lanthanum chromium carbide (La12Cr5C15) [P-62m] / r2SCAN meta-GGA / energy above hull: 0.0 meV/atom / cohesive energy: 5.86 eV/atom / states at Fermi level: 0.19 per eV per atom / unenhanced Sommerfeld coefficient: 14.4 mJ/(mol K²) / density: 6.14 g/cm³
palladium titanium sulfide (PdTi5S10) [P-1] / r2SCAN meta-GGA / energy above hull: 2 meV/atom / cohesive energy: 4.99 eV/atom / states at Fermi level: 0.18 per eV per atom / unenhanced Sommerfeld coefficient: 7.0 mJ/(mol K²) / density: 3.68 g/cm³
strontium yttrium selenide (SrY2Se4) [Cmcm] / r2SCAN+rVV10 / vibrational entropy (50 K): 36.4 J/(mol K) / vibrational entropy (100 K): 105.7 J/(mol K) / vibrational entropy (200 K): 207.2 J/(mol K) / vibrational entropy (298 K): 273.0 J/(mol K) / vibrational entropy (600 K): 392.7 J/(mol K) / vibrational entropy (1000 K): 481.6 J/(mol K)
alpha-CdP2 / r2SCAN meta-GGA / volume at 300 K: 23.59 Å³/atom / density at 300 K: 4.09 g/cm³ / static bulk modulus: 62 GPa / bulk modulus at 0 K: 61 GPa / bulk modulus at 300 K: 60 GPa / heat capacity at constant pressure at 300 K: 66.0 J/(mol K) [experiment: volume 23.07 Å³/atom (diffraction), density 4.19 g/cm³ (α, single crystal, directly measured density); CdP2 (P43212): heat capacity 68.19 J/(mol K) (300 K)]
titanium vanadium iron antimonide (Ti3VFe4Sb4) [P-43m], double counting: fixed, bands: r2scan, kelvin: 600 / r2SCAN+DMFT at 600 K with a fixed double counting / magnetic ions' share of the states at the poorer edge of the gap by DMFT, taken as 0 if there is no gap or a wide band sets it: 0.00 % / electronic heat capacity coefficient by DMFT: 103 mJ/(mol K²)
intermetallic YMg2Zn10 [Fmmm] / r2SCAN meta-GGA / energy above hull: 95 meV/atom / cohesive energy: 1.87 eV/atom / states at Fermi level: 0.22 per eV per atom / unenhanced Sommerfeld coefficient: 6.8 mJ/(mol K²) / density: 6.20 g/cm³
intermetallic La2NiPdCu [P21/m] / r2SCAN meta-GGA / energy above hull: 44 meV/atom / cohesive energy: 4.54 eV/atom / states at Fermi level: 0.68 per eV per atom / unenhanced Sommerfeld coefficient: 8.05 mJ/(mol K²) / density: 7.70 g/cm³
Bi1 C1 Zr3 [Cmmm] / r2SCAN meta-GGA / energy above hull: 85 meV/atom / cohesive energy: 6.02 eV/atom / states at Fermi level: 0.63 per eV per atom / unenhanced Sommerfeld coefficient: 7.35 mJ/(mol K²) / density: 8.18 g/cm³ / formation energy with spin-orbit coupling: -0.612 eV/atom
Sb1 Se4 Te1 [P2/m] / a learned potential, harmonic, at constant volume, without any electrons' part, on a structure that the potential relaxed and DFT didn't / harmonic heat capacity at 298 K by a learned potential: 145.8 J/(mol K)
Ta3NiAl2N [Fd-3m] / r2SCAN meta-GGA / energy above hull: 0.0 meV/atom / cohesive energy: 6.57 eV/atom / states at Fermi level: 0.42 per eV per atom / unenhanced Sommerfeld coefficient: 6.86 mJ/(mol K²) / density: 11.7 g/cm³ / formation energy with spin-orbit coupling: -0.791 eV/atom
intermetallic Hf5Ir3 [P6122] / r2SCAN meta-GGA / energy above hull: 4 meV/atom / cohesive energy: 7.52 eV/atom / states at Fermi level: 0.80 per eV per atom / unenhanced Sommerfeld coefficient: 15.12 mJ/(mol K²) / density: 16.08 g/cm³ / formation energy with spin-orbit coupling: -0.880 eV/atom
CuNiTe2 [P-4m2] / r2SCAN+rVV10 / energy above hull: 96 meV/atom / cohesive energy: 3.60 eV/atom / states at Fermi level: 0.72 per eV per atom / unenhanced Sommerfeld coefficient: 6.76 mJ/(mol K²) / density: 7.29 g/cm³ / formation energy with spin-orbit coupling: -0.083 eV/atom